* WC-type molybdenum mononitride, neutral N vacancy: r2SCAN with the RPA's correction N vacancy formation energy with RPA correction -0.07 eV
* Sn2Zn2Ba (P4/nmm, No. 129): PBEsol+SOC critical temperature for superconductivity with Coulomb parameter μ* = 0.10 0.49 K, critical temperature for superconductivity with Coulomb parameter μ* = 0.16 0.00 K
* V4O7 (P-1): r2SCAN0 m_spin(V) 1.50 μ_B
* PdHg2Tl2Cl8 (C2/m, No. 12): r2SCAN+rVV10 rms atomic displacement of thallium per Cartesian direction at 298 K 0.174 Å, rms atomic displacement of mercury per Cartesian direction at 298 K 0.174 Å, rms atomic displacement of palladium per Cartesian direction at 298 K 0.125 Å, rms atomic displacement of chlorine per Cartesian direction at 298 K 0.167 Å
* Fe5O2F8 (P2_1/c, No. 14): r2SCAN+U energy above the convex hull 47 meV per atom, crystal density 4.37 g cm⁻³
* YPd2F8 (C2/m): r2SCAN mean-field critical temperature 187 K
* CaCu2O4 (I41/a), Cu on Ca's site, in equilibrium with the phases into which the crystal would decompose: r2SCAN with HSE06 band edges defect formation energy with EF halfway between the VBM and CBM 1.98 eV
* AlAg2Mg (Fm-3m, No. 225): r2SCAN calculated Eg 0.00 eV
* ordered In0.75Ga0.25As0.5Sb0.5 (Pmm2, No. 25), +3% (001) biaxial strain: PET-OMat-S (machine-learned potential) energy relative to the unstrained structure 10.10 meV per atom, average in-plane normal stress (+ tensile, − compressive) 1.671 GPa
* YNi4As2 (P42/mnm): PBEsol+DMFT largest long-lived d-shell local moment in the paramagnetic state 0.104 μ_B, instantaneous d-shell moment (maximum over sites) 1.002 μ_B
* Ru2NiBa3O9 (P6_3/mmc, No. 194), neutral O vacancy, 6h site at (0.52, 0.03, 0.25), O-rich conditions: r2SCAN+U E_form 3.57 eV
* LaCN2F (P2_1/m, No. 11): r2SCAN average on-site IFC (La) 174 N/m, average on-site IFC (C) 871 N/m, average on-site IFC (N) 484 N/m, average on-site IFC (F) 95 N/m
* Cd2PbSeTe2 (Cm, No. 8): PBEsol (remark: without LO-TO splitting) highest-frequency Γ mode without LO–TO splitting 180 cm⁻¹
* Sc2PdSn (P21/m): r2SCAN imaginary part of the interband dielectric function at 0.5 eV 36, imaginary part of the interband dielectric function at 0.75 eV 44, imaginary part of the interband dielectric function at 1 eV 51, imaginary part of the interband dielectric function at 1.25 eV 30, imaginary part of the interband dielectric function at 1.5 eV 24, imaginary part of the interband dielectric function at 2 eV 17
* Ca4Li2SbAsO2 (102) (P4/mmm, No. 123): r2SCAN+rVV10 surface energy per unit area 1.08 J m-2
* Ga3RuMg2 (P6_3/mmc, No. 194): r2SCAN real relative permittivity (n² − k²) at 633 nm 3.1, ε″(633 nm) 22
* thulium mononitride (TmN) (Fm-3m, No. 225), (110) face, TmN-terminated, with TmN beneath: r2SCAN surface energy per unit area 2.68 J m-2
* vysotskite (palladium monosulfide) (P4_2/m, No. 84), free carriers (electrons): r2SCAN+SOC (remark: The undoped crystal's own electrons and holes change the coefficient by 10 μV/K or more up to 10¹⁸ per cm³ at 300 K, up to 10¹⁹ at 600 K and up to 10²⁰ at 900 K, and the second set's often at heavier doping and lower temperature too. Those values hang on the gap, and on giving electrons and holes the same relaxation time. r2SCAN usually makes a gap too narrow. HSE06 gives these bands a gap of 0.87 eV) (PF/τ)_max (300 K) 2.6 ×10¹⁰ W/(m K² s), (PF/τ)_max (600 K) 8.3 ×10¹⁰ W/(m K² s), (PF/τ)_max (900 K) 22 ×10¹⁰ W/(m K² s)
* orthorhombic AgCNS (Pnnm), -2% biaxial strain in the (001) plane: PBEsol calculated Eg (direct) 2.126 eV
* Tl2UF8 (I4/mmm): r2SCAN cell volume per atom 21.4 Å^3/atom
* tetragonal Mn2Ca3O7: r2SCAN (remark: not the ground state) cell volume per atom 11.0 Å^3/atom; vs measured: Mn2Ca3O7 (Cmcm): volume 11.21 Å³/atom (diffraction)
* InZr4B2S (P-6m2, No. 187): PBEsol calculated Eg 0.00 eV
* AuLaSr2 (P4mm, No. 99): r2SCAN EFG asymmetry (La) 0.00
* PdW4Ta5 (P4/mmm, No. 123), neutral Ta vacancy (next to 4 Pd, 6 Ta and 4 W), periodic cell with 40 atoms: PBEsol N(E) within ~0.4 eV of EF 0.707 states/eV per atom
* RhLaSr2Ba (P4/mmm, No. 123): r2SCAN average interband ε₂ between 800 and 2500 nm 25
* Ag3Cl2F (Cmc2_1, No. 36): r2SCAN hole eff. mass (b direction) 1.3 m₀, c-axis hole mass mh,c 1.5 m₀, m*h,a 1.8 m₀
* Cu4LaSr3O8 (Pmc2_1, No. 26): r2SCAN energy above the convex hull 18 meV per atom, cohesive energy per atom 5.04 eV atom⁻¹, crystal density 5.88 g cm⁻³
* Pd9NiFe2 (P4/mmm, No. 123): r2SCAN main component Vzz of the EFG tensor at Fe -0.69 ×10²¹ V/m², EFG asymmetry (Fe) 0.00, main component Vzz of the EFG tensor at Ni 5.35 ×10²¹ V/m², EFG asymmetry (Ni) 0.00, unsigned quadrupole coupling constant (QCC) of Ni 21.0 MHz, position of the highest-frequency peak in the nickel NQR spectrum 10.5 MHz
* zirconium tungstomolybdate (ZrWMoO8) (R3, No. 146): r2SCAN average net Bader charge per Zr atom 2.78 e, average net Bader charge per W atom 3.05 e, average net Bader charge per Mo atom 2.82 e, average net Bader charge per O atom -1.08 e
* FeCuSr2O3S (101) (P4/nmm, No. 129): r2SCAN surface energy per unit area 0.90 J m-2
* GaRb4Cl5 (I4, No. 79): r2SCAN+rVV10 shifted to the HSE06 gap refractive index extrapolated to infinite wavelength 1.67, high-frequency relative permittivity 2.78, refractive index at a wavelength of 589 nm 1.70, long-wavelength refractive-index anisotropy 0.009, Δn(589 nm) 0.011, Abbe coefficient 27
* GaCrCo2 (P4/mmm, No. 123): r2SCAN reflectance (λ = 450 nm) 58 %, reflectance (λ = 550 nm) 56 %, reflectance (λ = 633 nm) 53 %, reflectance (λ = 650 nm) 52 %